Laboratory data

## As2Os (Pnnm, 6 atoms per cell, diffraction)
Experimental results
conventional cell volume: 101 Å³

## GaSb (zincblende, F-43m, Z = 4, 298 K)
Experimental results
conventional cell volume: 226 Å³

## Be2Nb3 (D5a, P4/mbm, Z = 2)
Experimental results
conventional cell volume: 141 Å³

## KB5H4O10 (P21/c, 80 atoms per cell, 293 K, diffraction)
Experimental results
conventional cell volume: 807 Å³

## CuB2O4 (tetragonal, I-42d, Z = 12)
Experimental results
conventional cell volume: 745 Å³

## Li5AlO4 (Pmmn, Z = 2, diffraction)
Experimental results
conventional cell volume: 187 Å³

## LiAlO2 (R-3m, hexagonal axes, Z = 3)
Experimental results
conventional cell volume: 96 Å³

## Tb2Ge2O7 (P41212, Z = 4, diffraction)
Experimental results
conventional cell volume: 586 Å³

## K3MnO4 (β, I-42m, Z = 2, powder, X-ray diffraction)
Experimental results
conventional cell volume: 279 Å³

## Cr23C6 (cubic, Fm-3m, Z = 4, reaction layer in SiC/Cr diffusion bond, X-ray diffraction)
Experimental results
conventional cell volume: 1200 Å³

## LaTl (B2, Pm-3m, 2 atoms per cell)
Experimental results
conventional cell volume: 61 Å³

## InCuPO5 (Pnma, 32 atoms per cell, diffraction)
Experimental results
conventional cell volume: 374 Å³

## FeO (Fm-3m, 8 atoms per cell, nearly stoichiometric, Fe0.99-1.00O)
Experimental results
conventional cell volume: 81 Å³

## Ca10(VO4)6F2 (apatite, P63/m, 42 atoms per cell)
Experimental results
conventional cell volume: 569 Å³

## BaYFeCuO5 (P4mm, Z = 1, powder XRD)
Experimental results
conventional cell volume: 115 Å³

## Ca2NH (rocksalt-based, Fd-3m, Z = 16)
Experimental results
conventional cell volume: 1040 Å³